Computed values

When TaAsSe in Immm, No. 71 is calculated with r2SCAN, the volumetric mass density is 9.783 g/cm^3, the mean nearest-neighbor separation is 2.647 angstrom, the lattice constant a is 3.591 angstrom, the cell parameter along the b axis is 5.181 angstrom, the lattice constant c is 12.22 angstrom and the mean Se-site bond distance (CN = 4) is 2.764 angstrom.
We ran r2SCAN+U on perovskite NaUO3 (absolute temperature 300 K) and found that its 50% quantile of the κ_L-weighted phonon frequency distribution for a 100 nm grain size is 70 cm-1 and its 90% quantile of the κ_L-weighted phonon frequency distribution for a 100 nm grain size is 313 cm-1.
When Mg3PBr3 in Pm-3m, No. 221 is calculated with PBEsol, the formation energy per atom is -1.2 eV/atom.
When Mn2Ga5 in P4/mbm, No. 127 is calculated with r2SCAN (remark: the magnetic order is undecided), the total magnetic moment per atom is 0.7 Bohr magnetons per atom. As measured, it has a saturation moment per atom of 0.3871 μB (magnetisation measurement).
We ran r2SCAN on SrAu6Si2 in P4/mmm, No. 123 and found that its bulk resistivity times mean free path along the axis where the product is largest is 24.0 ×10⁻¹⁶ Ω m².
We ran r2SCAN on TaAl in Cmmm and found that its unscreened Drude plasma frequency ħω_p is 5.36 eV, its minimum unscreened ħω_p over polarizations is 4.59 eV, its lowest plasmon energy is 17.20 eV, its localised surface plasmon Q factor (−ε_1/ε_2) for 633 nm light is 0.40, its α_s (opaque sample) is 35 % and its VLT (10 nm film) is 25 %.
We ran HSE06 on Sm2SeO6 in P2_1/c, No. 14 (remark: 4f levels left out) and found that its computed bandgap is 4.8 eV.
When Na5AgP2 in P63/mmc is calculated with r2SCAN, the formation energy per atom is -0.4 eV/atom.
We ran r2SCAN on Cu3AsTe4 in Pmn21 and found that its formation energy per atom is -0.1 eV/atom.
When a HfMoN2(11-20) slab in P-6m2, No. 187 (7.3 Å thick) is calculated with PET-OMAD-S (machine-learned potential), the surface energy σ is 2.3 J/m².
When PbSe2O5 in P2_1/c, No. 14 (absolute temperature 300 K) is calculated with r2SCAN, the lattice contribution to the thermal conductivity is 0.70 W/m·K, the lattice contribution to thermal conductivity in the isotopically pure limit is 0.71 W/m·K, the lattice contribution to the thermal conductivity with 100 nm grains is 0.64 W/m·K, the lattice thermal diffusivity is 0.34 mm²/s, the constant-volume heat capacity is 2.05 MJ/(m³ K) and the heat-capacity-weighted anharmonic linewidth-to-frequency ratio in percent is 6.4.
When VPd3Au2 in Cmmm, No. 65 is calculated with BEEF-vdW (remark: not the ground state), the formation energy per atom is -0.1 eV/atom.
We ran HSE06 on SrAlInSnO6 in R3, No. 146 (biaxially strained by +1% in the (11-20) plane) and found that its computed lowest direct band-gap energy E_dir is 4.497 eV.
When an Y2CoMnO6(010) slab in P2_1/c, No. 14 (8.3 Å thick) is calculated with PBEsol, the computed bandgap is 0.0 eV.
We ran HSE06 on Sb(Se) in AgScP2Se6 in P-31c, No. 163 and found that its ε(0/1−) − E_v is 1.11 eV and its E_c − ε(0/1−) is 1.28 eV.
When Sc2PdSi3 in Cm, No. 8 is calculated with r2SCAN, the C_abs/V of a small sphere in water (400–700 nm) is 14 μm²/μm³ and the C_abs/V of a small sphere in water (700–1350 nm) is 4.8 μm²/μm³.